HSE06 run on FeC2N2S2 in P-1 finished: highest spin magnetic moment among all atomic sites = 3.414 μ_B; vs observed: FeC2N2S2 (C2/m): ordered moment = 4.95 μB (for Fe, 10 K, neutron powder diffraction)
r²SCAN run on Y6AgAl3 in P21/m finished: D(E_F) = 0.81 per eV per atom
r2SCAN+U run on Cs2Cu(CO3)2 in Fdd2 finished: formation energy = -1.68 eV/atom
HSE06 with spin–orbit coupling run on Sr3SbN in P63/mmc, free holes finished: thermopower at room temperature for a doping level of 1e+18 cm⁻³ = 323 μV K⁻¹, thermopower at room temperature for a doping level of 1e+19 cm⁻³ = 147 μV K⁻¹, thermopower at room temperature for a doping level of 1e+20 cm⁻³ = 51 μV K⁻¹
r²SCAN run on Cu3Mg3(AsO4)4 in P21/c finished: effective electron mass in the b direction = 2.5 m_0
r²SCAN run on CaIr6Ga12 in R-3m finished: colour parameter L* = 74, CIELAB a* = 1, b* coordinate in CIELAB colour space = 0.00, metric chroma C*_ab = 1
r²SCAN run on NH4BePO4 in Pna21 finished: m_h* (∥ a) = 2.3 m_0, hole mass along the b-axis = 3.6 m_0, c-axis hole mass m_h,c = 17 m_0
r²SCAN run on ScTaNi2Sn2 in Pmn21 finished: distance to the convex hull = 0.0 meV/atom, cohesive energy (E_coh) = 5.18 eV/atom, density = 8.84 g/cm3, ΔH_f (incl. SOC) = -0.545 eV/atom
r²SCAN run on ZrCuSiAs-type LaZnAsO in P4/nmm, (101) surface, ending in La over ZnO finished: specific surface energy = 0.85 J/m²
rVV10 run on TaW3S4Se4 in Pm, Bi substituting for W (site 3 of 3), 1 in 6 finished: ΔE_sub = 4.61 eV
r2SCAN with HSE06 band edges run on antiperovskite Ca3SnO in Pm-3m, lanthanum incorporated on the calcium sublattice, at the chemical potential limit most favorable to the defect finished: defect formation energy at mid-gap = 0.21 eV
r2SCAN+rVV10 run on GdHIF in R-3m finished: distance to the convex hull = 41 meV/atom, cohesive energy (E_coh) = 4.50 eV/atom, density = 6.67 g/cm3, ΔH_f (incl. SOC) = -2.252 eV/atom
r²SCAN run on a-ZrO2–LuTl interface (remark: a learned potential made the glass) finished: work function of the separated electrode = 3.216 eV, unrelaxed interfacial separation energy per unit area = 3.077 J/m²
r2SCAN with HSE06 band edges run on 3C-SiC in F-43m, interstitial N finished: ε(+2/+1) − E_v = 0.55 eV, E_c − ε(+2/+1) = 1.68 eV
LAK run on YbFeIn5 in P4/mmm (remark: not the ground state; 4f moments left out) finished: net spin moment = 0.39 μ_B/atom
a dielectric-dependent hybrid with spin–orbit coupling run on K0.5Ag0.5TaO3/potassium tantalate heterojunction, pseudomorphic on K0.5Ag0.5TaO3(001) finished: VBO (K0.5Ag0.5TaO3 − KTaO3) = 0.307 eV, theoretical band gap E_g of K0.5Ag0.5TaO3 = 3.58 eV, theoretical band gap E_g of KTaO3 = 3.81 eV
r²SCAN run on Y5ScAg4 in P4/mmm finished: second-order elastic constant C11 = 99.8 GPa, second-order elastic constant C12 = 46.8 GPa, second-order elastic constant C13 = 47.5 GPa, second-order elastic constant C33 = 98.2 GPa, second-order elastic constant C44 = 36.1 GPa, second-order elastic constant C66 = 31.3 GPa
r²SCAN run on Mn2Ni9Ga in P4/mmm finished: bare intraband plasma frequency ħω_p = 4.94 eV, lowest bare plasma energy over all polarisations = 4.79 eV, energy of the lowest plasmon mode = 12.11 eV, Q_LSP (−ε′/ε″) at 633 nm = 0.11, α_s (opaque sample) = 36 %, visible light transmission (VLT) through a 10 nm film = 17 %
Stillinger-Weber (force field) run on Hg4SSeTe2 in I-42m finished: frequency of the lowest Γ-point optical mode (negative values denote imaginary frequencies) = 59.27 1/cm
r²SCAN run on (01-12)-oriented Co2Al3 surface in P-3m1 finished: specific surface energy = 2.00 J/m²
r2SCAN+rVV10 run on In2Te in P-3m1 finished: theoretical band-gap energy = 0.00 eV
r²SCAN run on CdMnCrS4 in Imma finished: electric field gradient V_zz at Cr = -1.04 ×10²¹ V/m², Cr-site field-gradient asymmetry parameter = 0.26, Cr quadrupolar coupling constant C_Q (absolute value) = 3.78 MHz, highest Cr NQR frequency = 1.91 MHz
r2SCAN+rVV10 run on Mg3In2S6 in R3, temp. 600 K finished: lattice thermal conductivity κ_L = 1.9 W/m·K, phonon thermal conductivity of the isotopically pure crystal = 2.0 W/m·K, κ_lat (grain size 100 nm) = 1.4 W/m·K, lattice contribution to the thermal diffusivity = 1.2 mm²/s, heat capacity at constant volume (C_v) = 1.65 MJ/(m³ K), heat-capacity-weighted phonon–phonon linewidth in per cent of frequency = 3.3
r2SCAN+U run on Ni2ThO4 in P4/nmm finished: volume = 11.7 Å³/atom
r2SCAN+D3(BJ) run on NbW2S4Te2 in Cm, P = 4.5 GPa finished: frequency of the lowest Γ-point optical mode (negative values denote imaginary frequencies) = 85.03 1/cm
r²SCAN run on TlVO2(SO4)·3H2O in P21 finished: effective mass of electrons at an angle of 2° to the crystallographic a axis = 2.1 m_0, effective electron mass at 2° to the ab-plane normal = 23 m_0, effective electron mass in the b direction = 26 m_0
SevenNet-l3i5 (machine-learned potential) run on YNiAuZn in R3m, +2.25% biaxial strain in the (0001) plane finished: frequency of the lowest Γ-point optical mode (negative values denote imaginary frequencies) = 87.46 1/cm
r²SCAN run on TiFeIr2 in P4/mmm finished: interband imaginary permittivity ε″ at 0.5 eV = 42, interband imaginary permittivity ε″ at 0.75 eV = 50, interband imaginary permittivity ε″ at 1 eV = 42, interband imaginary permittivity ε″ at 1.25 eV = 30, interband imaginary permittivity ε″ at 1.5 eV = 28, interband imaginary permittivity ε″ at 2 eV = 31
r²SCAN run on MgPd2CuGa2 in P-3m1 finished: electric field gradient V_zz at Mg = -0.11 ×10²¹ V/m², Mg-site field-gradient asymmetry parameter = 0.00, Mg quadrupolar coupling constant C_Q (absolute value) = 0.506 MHz, highest Mg NQR frequency = 0.152 MHz, electric field gradient V_zz at Pd = 1.32 ×10²¹ V/m², Pd-site field-gradient asymmetry parameter = 0.00
r²SCAN run on InSnF5 in P2/c finished: density = 5.04 g/cm3, signed distance to the hull of all other phases (positive above) = -1 meV/atom, cohesive energy (E_coh) = 4.07 eV/atom
r²SCAN run on (110)-oriented CsCl-type LaIn surface, top layer LaIn, then LaIn finished: average surface stress (f_xx + f_yy)/2 (positive in tension) = 1.9 N/m
r²SCAN run on SbAs2P in P4mm finished: N(E_F) with SOC = 0.10 per eV per atom